Ga3AlN4 [Pmn21], (120) surface / DFT (r2SCAN) / surface energy 2.05 J/m²
Ag₂BaSe₄Si [I222], p-type transport / r²SCAN + SOC (remark: The undoped crystal's own electrons and holes change the coefficient by 10 μV/K or more up to 10¹⁸ per cm³ at 900 K, and the second set's often at heavier doping and lower temperature too. Those values hang on the gap, and on giving electrons and holes the same relaxation time. r2SCAN usually makes a gap too narrow. HSE06 gives these bands a gap of 1.23 eV) / highest power factor over relaxation time (300 K) 2.6 ×10¹⁰ W/(m K² s) / highest power factor over relaxation time (600 K) 7.0 ×10¹⁰ W/(m K² s) / highest power factor over relaxation time (900 K) 13 ×10¹⁰ W/(m K² s)
B₆Co₂₁Sc₂ [Fm-3m] / DFT (r2SCAN) / density 7.93 g/cm³
Cl₃CuK₂ [Pnma], free carriers (electrons) / HSE06 + SOC / highest power factor over relaxation time (300 K) 2.7 ×10¹⁰ W/(m K² s) / highest power factor over relaxation time (600 K) 8.1 ×10¹⁰ W/(m K² s) / highest power factor over relaxation time (900 K) 14 ×10¹⁰ W/(m K² s)
GePd₅Ti [P4/mmm] / DFT (r2SCAN) / plasma energy 2.7 eV / root mean square Fermi speed 0.37 ×10⁶ m/s / states of both spins at Fermi level 0.31 per eV per atom / electron phonon coupling lambda 0.13 / transport electron phonon coupling 0.16 / phonon energy below which half of the transport coupling lies 18 meV
K4FeP2S8 [P-1] / r²SCAN+rVV10 / effective density of valence states at 300 K 4.2e+20 per cm³ / distance to the next valence band of its spin 0.02 eV / distance to the valence top of the other spin 0.66 eV
Pd₄Zn₅Zr(110) surface [P4/mmm], d_slab = 6.5 Å / HSE12s / work function 4.37 eV
Mg₂Mo₄NiRh₅ [I4/mmm] / GAM / density of states within about 0.4 eV of the Fermi level 0.720 states/eV per atom
NiAu8 [I4/mmm], +2% uniaxial strain along [100] / DFT-PBEsol / density of states within about 0.2 eV of the Fermi level 0.398 states/eV per atom / energy relative to the unstrained cell 1.266 meV/atom / uniaxial stress, positive in tension 1.105 GPa
BrNb₂₄Te₇ [Cmmm], large pair separation / DFT (r2SCAN) / shortest distance between the two Br atoms 7.446 Å
C₄Ge₅Si₇ [Pm], under 20 GPa pressure / GFN1-xTB (tight binding) / calculated band gap 0.00 eV
AsC₂Cr₄Ga [P-6m2] / DFT (r2SCAN) / electrons per atom (filled shells, Cr 3d) 5.0 / band centre from the Fermi level (filled shells, Cr 3d) -2.57 eV / electrons per atom (filled shells, Ga 4s) 1.2 / band centre from the Fermi level (filled shells, Ga 4s) -6.28 eV / electrons per atom (filled shells, Ga 4p) 2.1 / band centre from the Fermi level (filled shells, Ga 4p) -3.16 eV
Au₄Zn [I4/m] / DFT (r2SCAN) / field gradient Vzz (Zn) -0.62 ×10²¹ V/m² / field gradient's asymmetry (Zn) 0.00 / quadrupole coupling size (Zn) 1.82 MHz / highest NQR line (Zn) 0.546 MHz
Zn4CO [P1] / DFT (r2SCAN) / density 6.00 g/cm³ / energy above competing phases 104 meV/atom / cohesive energy 3.17 eV/atom / states at Fermi level 0.12 per eV per atom
FeO [C2/m] / r²SCAN+U / field gradient Vzz (Fe) 13.7 ×10²¹ V/m² / field gradient's asymmetry (Fe) 0.10 / field gradient Vzz (O) 1.49 ×10²¹ V/m² / field gradient's asymmetry (O) 0.18 / quadrupole coupling size (O) 0.924 MHz / highest NQR line (O) 0.275 MHz
Au₆LaPd₆ [Immm] / DFT (r2SCAN) / electrons per atom (filled shells, La 5d) 1.9 / band centre from the Fermi level (filled shells, La 5d) -3.37 eV / electrons per atom (filled shells, La 4f) 0.2 / band centre from the Fermi level (filled shells, La 4f) -2.61 eV / electrons per atom (filled shells, Pd 4d) 9.4 / band centre from the Fermi level (filled shells, Pd 4d) -2.47 eV
MgCdO2 [R3m] / DFT (LDA) / volume 13.7 Å³ per atom
CuPt-ordered As₂GaIn, calculated at 300 K / r²SCAN+rVV10 / cubic forces at classical thermal displacements percent of harmonic 17 / four phonon percent of heat carrying phonons scattering 13 / tunnelling percent of conductivity 0.00
Ca₂N₄ScTa [P2/m] / r²SCAN shifted to the HSE06 gap / calculated onset above band gap 1.15 eV / onset of direct absorption at 10 per μm 2.26 eV / direct absorption at 589 nm 4.3 per μm / efficiency of an ideal solar cell 0.5 μm thick by direct absorption 11.7 %
In₂NTi₆(111) surface [Fm-3m], d_slab = 4.8 Å / PET-OMat-S (machine-learned potential) / surface energy 1.46 J/m²
Ge₂La₆RuS₁₄ [P3] / DFT (r2SCAN) / volume 23.5 Å³ per atom
hexagonal La₂O₃, vacancy–Al complex (V(La)–Al(La)) / DFT (r2SCAN) (remark: the host may rearrange around Al_La–v_La(-1); Al_La–v_La can rearrange into a lower defect; the host may rearrange around v_La(-1)) / binding energy (positive if they attract) (Al_La(0) + v_La(-1) → Al_La–v_La(-1)) 0.49 eV
IrY₃(010) surface [Pnma], d_slab = 13.8 Å / DFT (r2SCAN) / density of states within about 0.2 eV of the Fermi level 1.152 states/eV per atom
NaBiS2 [R-3m] / r²SCAN+D4 / calculated band gap 1.55 eV [measured: NaBiS2 (alloy, Fm-3m): band gap = 1.4 eV (nanostructure, optical absorption)]